DFT results

monoclinic Fe3Hg2O2F7 (C2/m) by r²SCAN+U => formation energy per atom -2.1 eV per atom
Mg2Zn2S3Se (P3m1), (11-20) surface, 3.9 Å film by DFT (r2SCAN) => VBM depth below vacuum 6.5 eV
cubic gallium monochloride (GaCl) (Fm-3m) by vdW-DF3-opt2 => average volume per atom 27 Å^3/atom
hexagonal BiRaNa (P-62m) by r²SCAN+rVV10 => density 6.53 g/cm3, E_compound − E_competing phases -70 meV/atom, cohesive energy Ec 2.67 eV per atom
orthorhombic PtIrW2 (Pmm2) by SevenNet-l3i5 (machine-learned potential) => formation energy per atom -0.3 eV per atom
trigonal GaBePTe (P3m1) by r²SCAN+rVV10 => magnetic moment 0.0 μB per atom
CoNi2Si6 (Immm), (001) surface, 11.3 Å film by RPBE => calculated band gap Eg 0.0 eV
rhombohedral BiTbTe3 (R3m) by r²SCAN, of the electrons alone, at long wavelengths => Δn 0.551, optical index n 3.654
cubic chromium (Cr) (Im-3m) by DFT-PBE => K0 259 GPa; vs experimental value: bulk modulus = 162 GPa (bcc, 298 K, from elastic constants)
Ruddlesden-Popper barium orthostannate, at p = 3 GPa by DFT-PBEsol => unit-cell edge length a 4.115 Å, c 13.07 Å, density 6.864 g/cm3, average distance from each atom to its closest neighbor 2.202 Å, distance from tin to the closest atom in its first coordination shell 2.058 Å, d_max from Sn to its first coordination shell 2.066 Å; vs experimental value: Ba2SnO4 (I4/mmm): density = 6.4 g/cm³ (nanostructure, experimental, nanocrystalline powder, hydrostatic in toluene); Ba2SnO4 (I4/mmm) at ambient pressure: a = 4.13, c = 13.27 Å
hexagonal Be3PbO4 (P-62c) by DFT-PBE => magnetic moment 0.0 μB per atom
EuAg5Cd (I-4m2) by DFT (r2SCAN) => site magnetic moment (max.) 6.86 μB, μ0M 0.59 T, unsigned degree of spin polarisation at EF 24 %, FM stabilisation energy against the most favourable competing order 6 meV per magnetic atom
tetragonal RuLa2P2 (P4/nmm) by DFT (r2SCAN) => calculated band gap Eg 0.0 eV
trigonal Al3Pt2 (P-3m1), at p = 10 GPa by DFT-PBEsol => DOS within ~0.2 eV of EF 0.170 states/eV per atom, polarization-averaged intraband plasma energy 5.581 eV, Drude ħω_p (ab-plane component) 6.088 eV, Drude plasma energy ħω_p along the c axis 4.394 eV, direction-averaged resistivity scaling figure of merit (ρ0λ) 16.50 10⁻¹⁶ Ω m², (ρλ)_ab 13.85 10⁻¹⁶ Ω m²
rhombohedral AgS (R3m), element: S by r²SCAN, initial state alone => average S 2p3/2 binding energy in the initial-state approximation 161.77 eV, initial-state ΔEB of S 2p3/2 (max − min over sites) 3.81 eV
monoclinic ZnNaCsO2 (C2/c) by hybrid DFT (HSE06) => calculated minimum direct band gap 3.80 eV
alpha-thorium silicate by PET-MAD => MLIP-predicted thermal pressure coefficient αK_T at 300 K 1.05 MPa/K
Li2MnClF4 (C2/m) by DFT (r2SCAN) => formation energy per atom -2.8 eV per atom
trigonal AuCo2NaO4 (P-3m1) by r²SCAN+U => calculated minimum direct band gap 1.77 eV
cubic ordered Mg0.25Zn0.75Te (P-43m) by DFT-PBEsol => calculated band gap Eg 1.3 eV; vs experimental value: Mg0.25Zn0.75Te (alloy, F-43m): band gap = 2.4 eV (UV-vis-NIR transmittance)
sulvanite-type copper tantalum telluride by HSE06+D3 => formation energy per atom -0.3 eV per atom
cubic thallium tantalum selenide (Tl3TaSe4) (P-43m) by DFT (r2SCAN) => average volume per atom 61 Å^3/atom
delafossite copper gallium oxide by hybrid DFT (HSE06) => calculated minimum direct band gap 3.82 eV; vs experimental value: CuGaO2 (Pna21): band gap = 1.47 eV (powder, diffuse reflectance absorption edge)
rock-salt ytterbium monoxide by hybrid DFT (HSE06) => calculated minimum vertical band gap 0.631 eV; vs experimental value: YbO (Fm-3m): band gap = 0.25 eV (film, optical absorption)